r²SCAN+rVV10 gives Br₃CrLi in R3c a volume per atom of 23.2 Å³ per atom.
r2SCAN gives ordered Rb₀.₅K₀.₅GeI₃ in P2₁ a volume per atom of 40.0 Å³ per atom.
When BF4Li (P3121) is measured, the volume is 12.67 Å³/atom (200 K, diffraction). r2SCAN predicts that BF₄Li in Cmcm has a volume per atom of 10.0 Å³ per atom.
In experiments on unstrained AgTi (P4/mmm), the volume is 17.17 Å³/atom (diffraction). revPBE gives B11 AgTi (biaxial ε_∥ = +1.5%, (001) plane) a volume per atom of 18.2 Å³ per atom.
r2SCAN gives B₆Y in Pm3̄m (biaxial ε_∥ = +4.5%, (001) plane) a volume per atom of 10.6 Å³ per atom.
MACE-MPA-0 (machine-learned potential) predicts that ordered Sc₀.₂₅Ga₀.₂₅Al₀.₅N in P4̄2m has a volume per atom of 11.8 Å³ per atom.
In the lab, CaPd5 (P6/mmm) shows a volume of 16.15 Å³/atom (diffraction). WC gives CaPd₅ in P6/mmm a volume per atom of 17.7 Å³ per atom.
Experiment gives unstrained ZnAl2O4 (Fd-3m) a volume of 9.44 Å³/atom (diffraction). rigid-ion Morse (force field) predicts that ZnAl2O4 spinel in Fd-3m (+1.6% uniaxial strain along [001]) has a volume per atom of 9.4 Å³ per atom.
r2SCAN predicts that AlNi₂Zn in P3̄m1 has a volume per atom of 11.7 Å³ per atom.
r2SCAN predicts that C₆MoTa₅ in C2/m has a volume per atom of 11.0 Å³ per atom.
When OPr2Se2 (P21/c) is measured, the volume is 23.31 Å³/atom (diffraction). HSE06 gives OPr₂Se₂ in P2₁/c a volume per atom of 23.9 Å³ per atom.
r2SCAN predicts that Na2Li6PtO6 in R-3 has a volume per atom of 9.1 Å³ per atom.
r2SCAN gives C₆CaMgP in P3m1 a volume per atom of 13.0 Å³ per atom.
PBE predicts that AsLiPdPt in P4/nmm has a volume per atom of 14.7 Å³ per atom.
As measured, unstrained AgZr (P4/nmm) has a volume of 19.85 Å³/atom (diffraction). r2SCAN predicts that B11 AgZr in P4/nmm (uniaxial strain ∥ [110]: +3.6%) has a volume per atom of 20.3 Å³ per atom.
r2SCAN predicts that AuMn₄PdRh₂ in Immm has a volume per atom of 14.6 Å³ per atom.
PET-OMAD-S (machine-learned potential) predicts that Al₂InSb₃ in I4̄m2 has a volume per atom of 30.8 Å³ per atom.
r2SCAN gives BaPdSn2Sb in I4mm a volume per atom of 27.6 Å³ per atom.
Experimentally, MgAg (Pm-3m) has a volume of 16.85 Å³/atom (diffraction). PBEsol gives B2 MgAg in Pm-3m a volume per atom of 17.7 Å³ per atom.
r2SCAN gives Hg₃K in Pm3̄m a volume per atom of 29.8 Å³ per atom.
Experiment gives O3PbTi (P4mm) at ambient pressure a volume of 12.67 Å³/atom (158 K, diffraction). PBEsol predicts that tetragonal O₃PbTi in P4mm (P = 5 GPa) has a volume per atom of 11.9 Å³ per atom.
r²SCAN+rVV10 gives Sc2(CN2)3 in C2/m a volume per atom of 12.2 Å³ per atom.
Measurements on NSc (Fm-3m) find a volume of 10.94 Å³/atom (diffraction). PBE predicts that rock-salt NSc in Fm3̄m has a volume per atom of 11.5 Å³ per atom.
Experimentally, Cu2CoO3 (Pmmn) has a volume of 9.98 Å³/atom (diffraction). r²SCAN+U predicts that Cu2CoO3 in Pmmn has a volume per atom of 10.1 Å³ per atom.